Computed values

- SrTiO3 (Imma), (011) surface, ending in O over Ti, from the bulk band edges: r2SCAN surface ionization energy 7.46 eV; vs observed: SrTiO3 (cubic perovskite, Pm-3m): surface ionisation energy = 7.5 eV ((001) face, photoelectron spectroscopy)
- CsSe3 (P-1): EV93 direction-averaged hole mass m_h (harmonic mean) 2.225 m0
- ZrCoGe (Pnma), (010) surface, 9.7 Å film: r2SCAN calculated band gap E_g 0.00 eV
- C14H6Ag2N2NiO10 (P-1): r2SCAN+rVV10 in-plane electron mass 5.7 m0, density-of-states mass of conduction electrons 3.6 m0, CB effective density of states at 300 K 1.7e+20 cm^-3, energy separation to the next conduction band of the same spin 0.07 eV, effective mass of holes 4.1 m0, in-plane hole effective mass m*_h,∥ 3.0 m0
- C2GaZr4 (Cmcm): r2SCAN slope of ω(P) for the highest-energy phonon 4.1 cm-1/GPa, mode gamma of the highest-energy phonon 1.17, minimum mode Grüneisen parameter for frequencies at or above 50 cm-1 0.77, B_0 159 GPa
- C14 Laves phase Fe2Ta: r2SCAN crystal density 12.00 g/cm³, signed distance to the hull of all other phases (positive above) -9 meV atom⁻¹, cohesive energy of the solid 5.85 eV atom⁻¹, total DOS at the Fermi energy 0.84 per eV per atom
- amorphous HfO2–SbSi3 interface: r2SCAN with HSE06 band edges (remark: a learned potential made the glass; doubtful) hole barrier height 4.10 eV
- C14H24Cu2O18 (P-1): r2SCAN+rVV10 shifted to the HSE06 gap direct absorption edge (α = 1 μm⁻¹) 3.61 eV, calculated optical absorption onset relative to E_g 0.11 eV, direct absorption edge (α = 10 μm⁻¹) 4.57 eV, absorption coefficient at 589 nm from direct transitions 0.00 per μm, maximum theoretical PV efficiency for a 0.5-micrometer-thick absorber (direct absorption only) 0.5 %